DFT results

With PBEsol, we obtain for akimotoite (MgSiO3) (at a pressure of 12 GPa) a unit cell dimension a of 4.677 Å, a unit cell dimension c of 13.27 Å, a mass per unit volume of 3.980 g/cm³, an average nearest-neighbor distance of 1.790 Å, a shortest Mg–X distance (X in the first shell) of 1.957 Å and a longest center-to-vertex distance in the Mg coordination polyhedron of 2.114 Å. Measurements on MgSiO3 (R-3) at ambient pressure find a = 4.728, c = 13.558 Å (single crystal, single-crystal X-ray diffraction). Measurements on MgSiO3 (akimotoite, R-3) at ambient pressure find a density of 3.8 g/cm³.
Calculations on Li2ZnH4 (space group Fd-3m, #227) with PBE yield a formation energy per atom of -0.2 eV per atom.
With r2SCAN, we obtain for CrMn3P4 (space group Pm) a mass per unit volume of 5.19 g/cm³, a formation energy ΔEcp relative to the most competing phases of 15 meV atom⁻¹, a cohesive energy Ec of 3.88 eV per atom and a density of states at the Fermi energy of 0.49 per eV per atom.
Calculations on ZrNi4Si2 (space group P4_2/mnm, #136) with r2SCAN yield a net magnetic moment μ of 0.0 μ_B/atom.
Calculations on ordered Sr0.25Ca0.75Mg2 (space group P3m1, #156) with PBE yield a formation energy per atom of -0.1 eV per atom.
Calculations on B1 LiF with PET-OMAD-S (machine-learned potential) yield a bulk modulus B of 86 GPa. Experiment gives LiF (Fm-3m) a bulk modulus of 67.1 GPa (rocksalt, 293 K).
With MACE-MPA-0 (machine-learned potential), we obtain for TiPt3Si3Ge (space group Pm, #6) (uniaxially strained by +2% along [010]) a strain energy of 1.332 meV atom⁻¹ and a uniaxial normal stress (compression negative) of 1.391 GPa.
Calculations on FeCo9 (space group P-6m2, #187) (at a pressure of 4.5 GPa) with EAM (force field) yield an atomic volume of 11 Å3/atom.
Calculations on CaGaN (space group P4/nmm, #129) with PBEsol yield an atomic volume of 16 Å3/atom. Measurements on it find a volume of 16.05 Å³/atom (diffraction).
With PBE, we obtain for L12-ordered CoPd3 a computed energy gap of 0.0 eV.
With PBE+U, we obtain for CsCoO2 (space group P212121) an atomic volume of 19 Å3/atom.
With r2SCAN, we obtain for NaTlS2 (space group R-3m, #166) a mass per unit volume of 5.44 g/cm³, a formation energy ΔEcp relative to the most competing phases of 1 meV atom⁻¹ and a cohesive energy Ec of 2.95 eV per atom.
With r2SCAN, we obtain for K2(IO3)(NO3) (space group R3, #146) a maximum thickness-shear mode (TSM) coupling k² of 16.9 %.
With r2SCAN, we obtain for rock-salt ScSb a resistivity ρ at 300 K of 17 uOhm cm.
With a Pourbaix diagram (r2SCAN, with tabulated energies of ions and oxides), we obtain for scheelite-type PbWO4 a highest proportion of atoms, excluding oxygen and hydrogen, that pass into solution or the gas phase between pH 5 and 9 and between 0.6 and 1 V of 0.0 %, a product-to-parent volume ratio for oxygen-bearing solids formed at the maximum decomposition driving force over pH 5 to 9 and 0.6 to 1 V of 0.0, a largest thermodynamic driving force for aqueous decomposition ΔG_pbx from 0.6 to 1 V at pH 5 to 9 of 0.00 eV per atom and a log₁₀ S_max (solubility S in mol kg⁻¹, pH 5 to 9, E = 0.6 to 1 V) of -7.0.
Calculations on KNdPdO3 (space group C2/m, #12) with HSE06 (remark: 4f levels left out) yield a computed min. direct gap of 2.68 eV.